DFT-PBEsol gives In4GaAs3Sb2 (space group R3m) (+1% biaxial strain in the (11-20) plane) a ΔE vs. the undeformed cell of 1.648 meV atom⁻¹ and an average in-plane normal stress (+ tensile, − compressive) of 0.885 GPa.
DFT-r2SCAN gives CmSi3N5 (space group P212121) a magnitude of the Cm spin magnetic moment with spin-orbit coupling of 6.25 μ_B.
DFT-r2SCAN predicts that AuAgCuMg (space group #129) has a ρλ along the worst axis of 10.2 ×10⁻¹⁶ Ω m².
r2SCAN with HSE06 band edges gives an interstitial Ru atom in monoclinic zirconium dioxide (space group #14) (remark: further charges may be stable) an E_ZPL (hole capture, initial charge +1) of 2.72 eV, a relaxation energy for hole capture in charge state +1 of 1.38 eV, an average vibrational quantum for hole capture by a center of charge +1 of 42 meV, a classical barrier height Eb for nonradiative h⁺ capture at q = +1 of 0.32 eV, a PL peak position for radiative hole capture by the +1 charge state of 1.34 eV and a PL band width W(300 K) for hole capture by the +1 state of 0.69 eV.
r2SCAN with spin–orbit coupling predicts that Ir2CoTi3 (space group #123) has a m_orb(Co) for M ∥ c of 0.043 μ_B, a m_orb(Ir) for M ∥ c of 0.000 μ_B and an orbital moment per Co atom (M ∥ a) of 0.040 μ_B.
DFT-r2SCAN predicts that Zr4C2S (space group R-3m) has an E_f of -1.2 eV/atom.
r2SCAN+rVV10 gives silicon boron oxide glass (Si0.57B0.43O1.785) (remark: a learned potential made the glass; the cells have voids) a longitudinal wave velocity of 5.00 km/s and a shear wave velocity of 2.95 km/s.
DFT-r2SCAN gives the (01-15) Rh4Sc3Li surface (space group #166) a γ_surf of 1.9 J m-2.
r2SCAN+rVV10 predicts that tin indium tungsten oxide glass (Sn0.65In0.29W0.06O1.915) (remark: a learned potential made the glass) has an optical dielectric constant of 4.38 and an εs of 16.1.
DFT-r2SCAN predicts that WCu3Se4 (space group #215) has a principal EFG component Vzz at the Cu site of -2.09 ×10²¹ V/m², a Cu-site field-gradient asymmetry parameter of 0.00, an absolute value of the nuclear quadrupole coupling constant of copper of 11.1 MHz, a highest nuclear quadrupole resonance frequency of copper of 5.57 MHz, a principal EFG component Vzz at the W site of 0.00 ×10²¹ V/m² and a principal EFG component Vzz at the Se site of -0.55 ×10²¹ V/m².
DFT-r2SCAN predicts that Rh3LaSi7 (space group #167) has an interband contribution to ε2 at 0.5 eV of 9.5, an interband contribution to ε2 at 0.75 eV of 13, an interband contribution to ε2 at 1 eV of 19, an interband contribution to ε2 at 1.25 eV of 24, an interband contribution to ε2 at 1.5 eV of 23 and an interband contribution to ε2 at 2 eV of 18.
DFT-r2SCAN gives Sc2FeAu (space group P4/mmm) a Curie point of 881 K, a magnetic transition temperature from mean-field theory (MFT) of 1180 K and a Weiss temperature θW of 1180 K.
DFT-r2SCAN predicts that IrZrSi (space group #62) has an unscreened plasma energy of the conduction electrons of 2.91 eV, an unscreened plasma energy (minimum over polarisation directions) of 2.43 eV, a lowest-energy plasmon of 21.10 eV, an opaque-surface solar absorptance α_sol of 50 %, a daylight transmittance of a 10 nm film of 23 % and a width of the hyperbolic region of 0.00 eV.
DFT-r2SCAN predicts that InCuSeS (space group #9) has a mean atomic volume of 23 A^3/atom.
r2SCAN+rVV10 predicts that Bi2Sr2Te5 (space group #164) (at 600 kelvin) has a third- to second-order force ratio F3/F2 in percent at classical thermal displacements of 30, a four-phonon scattering as a percentage of all scattering of heat-carrying phonons of 14 and a 100 × κC/(κP + κC) of 20.
DFT-r2SCAN predicts that AlZnNi3Ca (space group #10) (-1% strain applied along the [100] axis) (remark: without LO-TO splitting) has an ω_max(Γ) of 370 cm⁻¹.
HISS gives RuLiO3 (space group #12) an average DOS within approximately ±0.4 eV of the Fermi level of 0.226 states/eV per atom.
r2SCAN+rVV10 predicts that Y2AsTe (space group #194) has a R at λ = 450 nm of 28 %, a R at λ = 550 nm of 32 %, a R at λ = 633 nm of 34 % and a R at λ = 650 nm of 34 %.
r2SCAN+U predicts that PtMnSbO6 (space group #15) (remark: may be too low, without LO-TO splitting) has a highest phonon frequency ω_max of 665 cm⁻¹.
r2SCAN+U predicts that Cu2FeAsO6 (space group P1) (at 600 K) has a third- to second-order force ratio F3/F2 in percent at classical thermal displacements of 21, a four-phonon scattering as a percentage of all scattering of heat-carrying phonons of 10 and a 100 × κC/(κP + κC) of 22.
r2SCAN with spin–orbit coupling gives Pt8FeV2 (space group #12) a V orbital moment for magnetization along the b axis of 0.057 μ_B.
v2-sregTM predicts that a neutral Y antisite on the In site in In2RhY6 (space group #189) (calculated in a cell of 27 atoms) has an average DOS within approximately ±0.4 eV of the Fermi level of 1.306 states/eV per atom.
r2SCAN+U gives NiTb2BaO5 (space group #71) a net magnetic moment excluding 4f moments of 0.00 μB per formula unit.
r2SCAN+U predicts that ScVO5P (space group #15) (remark: not an altermagnet) has a transport spin polarization for the optimal current direction of 0.00 %, a maximum altermagnetic splitting ΔE_max of 0.00 eV and an average AM spin splitting of 0.000 eV.
G₀W₀@HSE06 predicts that alpha-Zn2BaAs2 (r2SCAN-optimized structure) has a calculated Eg^dir of 1.07 eV.
r2SCAN with HSE06 band edges predicts that a missing Na atom in TaBa3NaO6 (space group #167) (at the allowed chemical potentials that minimize its formation energy) (remark: further charges may be stable) has a formation energy in the +1 charge state with the Fermi level at the valence band maximum of 0.91 eV, a formation energy in the 0 charge state with the Fermi level at the valence band maximum of 1.32 eV and a formation energy in the -1 charge state with the Fermi level at the valence band maximum of 2.25 eV.
r2SCAN+rVV10 predicts that C8H6O4 (space group #14) has an effective mass of holes in the b direction of 1.2 m_0, a hole effective mass mh* at 12° from the (100) normal of 3.7 m_0 and a hole eff. mass (12° from c) of 16 m_0.
DFT-r2SCAN predicts that SnCuLa3S7 (space group #173) has a powder SHG coefficient of 5.98 pm/V, a max. d_SHG (all polarizations parallel) of 6.83 pm/V and a Miller's delta of 0.031 pm/V.
DFT-HSE06 gives Mn5Si4O14 (space group #2) a calculated band gap Eg of 2.2 eV.
DFT-r2SCAN predicts that IrNi4Hf (space group #216) has a principal EFG component Vzz at the Hf site of 0.00 ×10²¹ V/m², a principal EFG component Vzz at the Ni site of 1.39 ×10²¹ V/m², a Ni-site field-gradient asymmetry parameter of 0.00, an absolute value of the nuclear quadrupole coupling constant of nickel of 5.45 MHz, a highest nuclear quadrupole resonance frequency of nickel of 2.72 MHz and a principal EFG component Vzz at the Ir site of 0.00 ×10²¹ V/m².
DFT-r2SCAN predicts that B and Nb on each other's sites in Nb4BC2 (space group Cmcm) (charge: 0) has a formation energy of a pair of neighbouring anti-site defects of 9.09 eV.
DFT-r2SCAN gives MgGa2S4 (space group R3m) a mean atomic volume of 19 A^3/atom. Experimentally, MgGa2S4 (C2/c) has a volume of 20.81 Å³/atom (diffraction).